DFT results

At the BLYP level, CdCl2-type NiI2 (remark: it relaxed far from the starting structure) shows a local spin moment on Ni of 1.29 μ_B. Measurements on it find an ordered moment of 1.6 μB (for Ni, at 4.2 K).